DFT results

GGA-PBEsol predicts that In4RhCu [I422] has a theoretical band gap of 0.00 eV.
r2SCAN+rVV10 predicts that tetragonal SrPa₂Cl₁₁ [No. 140] has a field gradient Vzz (Sr) of 2.53 ×10²¹ V/m², a field gradient's asymmetry (Sr) of 0.00, a quadrupole coupling size (Sr) of 18.6 MHz and a highest NQR line (Sr) of 3.11 MHz.
r2SCAN+U+rVV10 gives triclinic KAg₂NiCl₈ [No. 2] a net moment of 0.00 μB/atom.
r2SCAN meta-GGA gives cubic Sr₃Rh₄Sn₄ [No. 217] a permittivity at 633 nm (ε1) of 1.3 and a permittivity at 633 nm (ε2) of 12.
r2SCAN meta-GGA predicts that trigonal Cs₃BaPb₂Po(CO₃)₂F₃ [No. 156] has a net moment of 0.00 μB/atom.
r2SCAN meta-GGA gives orthorhombic Ba₄LaTa₁₀O₃₀ [No. 44] a mean Bader basin volume (Ba) of 23.4 Å³, a mean Bader basin volume (La) of 16.8 Å³, a mean Bader basin volume (Ta) of 9.1 Å³ and a mean Bader basin volume (O) of 13.9 Å³.
r2SCAN meta-GGA predicts that OsAl2 [P6222] has a theoretical least direct gap of 0.93 eV.
r2SCAN+U predicts that NiCr2O7 [P21/c] has a volume of 14.6 Å³/atom.
GGA-PBEsol gives tetragonal ordered Ta₀.₁₂₅Nb₀.₈₇₅ [No. 139] (remark: without LO-TO splitting) a top optical phonon of 219 cm-1.
rVV10 predicts that tetradymite Bi₂Te₂S (applied [112̄0]–[0001] shear of +3.6%) (remark: doubtful: the gap is so narrow that the bands may be crossed or inverted) has a theoretical smallest direct gap of 0.126 eV. Experiment gives unstrained Bi2Te2S (R-3m) a band gap of 0.22 eV (polycrystal, from the Seebeck coefficient against temperature).
r2SCAN meta-GGA predicts that Ag2UO2(SeO3)2 [P21/c] has a mean Bader basin volume (Ag) of 21.0 Å³, a mean Bader basin volume (U) of 14.6 Å³, a mean Bader basin volume (Se) of 15.4 Å³ and a mean Bader basin volume (O) of 14.4 Å³.
HSE06 hybrid DFT predicts that tetragonal ordered Mg₀.₉₃₇₅Cd₀.₀₆₂₅O [No. 123] has a net moment of 0.00 μB/atom.